Calculated properties

sodium lanthanum tin oxide (NaLaSn2O6) (space group R3, rhombohedral) (in the NaLaTi2O6 lattice) was studied in HSE12s (remark: without LO-TO splitting), where its maximum zone-center phonon frequency (no LO-TO splitting) equals 930 cm-1.
Experimentally, Cr2O3 (R-3c) has a band gap of 3.3 eV (crystalline). Within HISS, Cr2O3 (space group R-3c) (on the r2SCAN+U structure) is found to have a computed energy band gap of 5.81 eV.
Within DFT (r2SCAN), As1 N2 S3 Sc6 (space group C2/m, monoclinic) is found to have an electronic density of states at the Fermi level N(EF) of 0.27 per eV per atom.
Within optB86b-vdW, magnesium zinc oxide (MgZnO2) (space group P3m1, trigonal) (m/n superlattice, m = 1, n = 1) is found to have a bulk modulus B of 129 GPa.
The (211) surface of Bi2MgTe4 (space group Fd-3m) was studied in r2SCAN+rVV10, where its E_surf equals 0.41 J/m².
Within DFT (r2SCAN), Na2Ag3OsO6 (space group C2/m) is found to have a valence-band separation Ev1 − Ev2 within the VBM spin channel of 0.60 eV.
Within DFT (r2SCAN), the Ba-Cu-Sn compound BaCu6Sn2 (space group P4/mmm, tetragonal) is found to have an electron occupation of the 5p subshell per barium atom of 6.0, a Ba 5p-band center vs. EF (occupied states) of -13.56 eV, an electron occupation of the 3d subshell per copper atom of 9.8, a Cu 3d-band center vs. EF (occupied states) of -2.91 eV, an electron occupation of the 5s subshell per tin atom of 1.6 and a Sn 5s-band center vs. EF (occupied states) of -7.45 eV.
Within r2SCAN+rVV10, melt-quenched amorphous Ge13Sb32Te55 (remark: a learned potential made the glass; this method failed its lab check; its conductivities tend to be low) is found to have an Allen–Feldman thermal conductivity κAF at T = 100 K of 0.145 W/m·K, an Allen–Feldman thermal conductivity κAF at T = 150 K of 0.151 W/m·K, an Allen–Feldman thermal conductivity κAF at T = 200 K of 0.154 W/m·K, an Allen–Feldman thermal conductivity κAF at T = 250 K of 0.155 W/m·K, an Allen–Feldman thermal conductivity κAF at T = 400 K of 0.156 W/m·K and an Allen–Feldman thermal conductivity κAF at T = 500 K of 0.156 W/m·K.
Within r2SCAN+U, Ca1 Fe1 O8 P2 Sr1 (space group P-1, triclinic) (600 K) is found to have a cubic-to-harmonic force ratio in percent at classical thermal displacements of 20, a percentage contribution of four-phonon processes to the scattering of heat-carrying phonons of 17 and a percent of lattice heat conduction due to interband phonon tunneling of 43.
Within r2SCAN+rVV10 shifted to the HSE06 gap, Br3 Cl1 (space group P-1, triclinic) is found to have an energy at which direct absorption first reaches 1 per micrometre of 3.22 eV, a computed energy difference ΔE (absorption onset minus band gap) of 0.28 eV, an energy at which direct absorption first reaches 10 per micrometre of 3.49 eV, a direct contribution to the absorption coefficient at 589 nm of 0.00 per μm and a limiting efficiency of a 0.5-micrometre-thick solar cell based on the direct absorption spectrum of 2.6 %.
Within r2SCAN+U+rVV10, cesium rubidium cobalt chloride (CsRbCoCl4) (space group P21/m, monoclinic) is found to have an E_above_hull of 8 meV/atom and a density of 3.25 g/cm^3.
Measurements on K2Zn(CN)4 (Fd-3m) find a volume of 22.41 Å³/atom (diffraction). spinel-type K2Zn(CN)4 was studied in rVV10, where its average volume per atom equals 21.9 A^3/atom.
Within r2SCAN+D3(BJ), the point defect Hf_i^{×} in hafnium titanium bromide (HfTiBr6) (space group P-31m, trigonal) (24 atoms per supercell) (remark: doubtful) is found to have a D(E) averaged from about 0.4 eV below to about 0.4 eV above EF of 0.244 states/eV per atom, a spin polarization around the Fermi energy of -3.93 % and a cell spin magnetic moment of 2.002 Bohr magnetons.
Within r2SCAN + spin-orbit coupling, As1 Mg3 N1 (space group P4/mbm, tetragonal) is found to have an electrical conductivity per relaxation time σ/τ of the undoped material at 900 K of 3.6e-05 ×10¹⁸ per Ω m s.
Within r2SCAN+rVV10, C13H12AgN3S2 (space group P-1, triclinic) is found to have a m*_DOS (electrons) of 4.3 m_0, an electron effective density of states (Nc) at 300 K of 2.2e+20 cm^-3, a ΔE to next CB of 0.15 eV, a mh of 6.4 m_0, a density-of-states mass md* for holes of 6.3 m_0 and an effective density of states in the valence band at 300 K of 4e+20 cm^-3.
The (Ga_Sn–N_O) defect complex in rutile SnO2 (space group P42/mnm, tetragonal) was studied in hybrid DFT (HSE06) (remark: Ga_Sn–N_O(+3) has rearranged away from the named sites), where its magnetic moment (q = +3) equals 1 Bohr magnetons.
Cd(0001) on HfGeO4(001) (scheelite structure) was studied in r2SCAN+rVV10 (remark: this method failed a lab check: a work of adhesion's change between two substrates), where its work of separation equals 0.50 J/m², its Wad (capped at 2γ_metal) equals 0.50 J/m² and its wetting angle θ equals 85 degrees.
Within r2SCAN+rVV10 with HSE06 band edges, a zinc-blende ZnTe(110)/cubic PbTe(100) heterostructure is found to have a ΔEc (ZnTe relative to PbTe) of 1.43 eV.
lithium protactinium neptunium telluride (Li3PaNp2Te6) (space group C2/m, monoclinic) was studied in r2SCAN+rVV10, where its computed energy band gap equals 0.00 eV.
KBiP2S6 (space group P21) was studied in r2SCAN + spin-orbit coupling, where its electrical conductivity per relaxation time σ/τ of the undoped material at 900 K equals 6.7e-05 ×10¹⁸ per Ω m s.
Within DFT (r2SCAN), the Mn-Pt-Al compound Mn4Pt15Al (space group P4/mmm, tetragonal) is found to have an unsigned on-site spin magnetic moment (Mn, w/ SOC) of 4.05 Bohr magnetons and a total spin magnetic moment with spin-orbit coupling of 18.08 μB per formula unit.
barium lanthanum hydride (BaLaH5) (space group C2/c, monoclinic) was studied in DFT-PBEsol, where its min. optical phonon freq. at Γ (imag. as negative) equals -367.2 cm-1, its ε∞ (isotropic average) equals 5.079 and its direction-averaged n(0) equals 2.254.
Within DFT (r2SCAN), the Ir-Pt compound Ir2Pt (space group Immm, orthorhombic) is found to have a min. optical phonon freq. at Γ (imag. as negative) of 108.1 cm-1, an electron-phonon coupling constant λ of 0.484 and a mean free path of electrons at 300 K of 5.567 nm.
Within r2SCAN+rVV10, Ge2 Se4 Ta1 (space group P3, trigonal) is found to have a total magnetic moment per atom of 0.00 Bohr magnetons per atom.
Within r2SCAN + spin-orbit coupling, p-type conduction in B1 Li1 Si2 (space group P42/nmc, tetragonal) is found to have a thermoelectric power at 900 K and a carrier density of 1e+18 cm⁻³ of 554 uV/K, a thermoelectric power at 900 K and a carrier density of 1e+19 cm⁻³ of 365 uV/K, a thermoelectric power at 900 K and a carrier density of 1e+20 cm⁻³ of 222 uV/K and a thermoelectric power at 900 K and a carrier density of 1e+21 cm⁻³ of 147 uV/K.
Within r2SCAN+rVV10, Cs2LiGaBi2 (space group Ibam) is found to have a Li quadrupolar coupling magnitude of 0.081 MHz, a position of the highest-frequency peak in the lithium NQR spectrum of 0.044 MHz, an EFG Vzz (Ga) of 1.03 ×10²¹ V/m², a Ga-site field-gradient asymmetry parameter of 0.04, a Ga quadrupolar coupling magnitude of 4.26 MHz and a position of the highest-frequency peak in the gallium NQR spectrum of 2.13 MHz.
In the lab, Zn3InGaO6 (amorphous) shows an optical gap of 2.95 eV (298 K, nominal target composition, film Zn content differs, Tauc plot). zinc indium gallium oxide (Zn3InGaO6) (space group R3m, rhombohedral) was studied in hybrid DFT (HSE06), where its computed direct gap Eg^dir equals 2.80 eV and its computed Eg^SOC equals 2.79 eV.
Within hybrid DFT (HSE06), Cu2 Ge1 Hg1 S2 Se2 (space group Fmm2, orthorhombic) is found to have a computed direct gap Eg^dir of 0.85 eV, a computed Eg^SOC of 0.80 eV and a computed smallest direct gap including spin–orbit coupling (SOC) of 0.82 eV.
lithium titanium fluoride (Li2TiF6) (space group P-31m, trigonal) was studied in DFT-PBEsol (remark: without LO-TO splitting), where its maximum zone-center phonon frequency (no LO-TO splitting) equals 593 cm-1.
Within DFT (r2SCAN), the Ti-Cu-Zn compound Ti2Cu2Zn (space group Cmmm, orthorhombic) is found to have a shear modulus μ of 54.7 GPa, a tensile modulus of 144 GPa, a Poisson's ratio ν of 0.32, a density of 6.92 g/cm^3, a B of 131 GPa and a universal anisotropic index of 1.7.
The (010) surface of C1 Ge2 La2 Mn2 (space group C2/m, monoclinic) (10.2 Å thick) was studied in SOGGA (remark: doubtful), where its electron work function equals 3.55 eV.
Within hybrid DFT (HSE06), C3 N6 Y2 (space group C2/m, monoclinic) (ε_biax = +1.2% in the (001) plane) is found to have a computed minimum vertical band gap of 3.823 eV, a strain energy of 1.889 meV/atom and a mean biaxial stress (tension positive) of 1.939 GPa.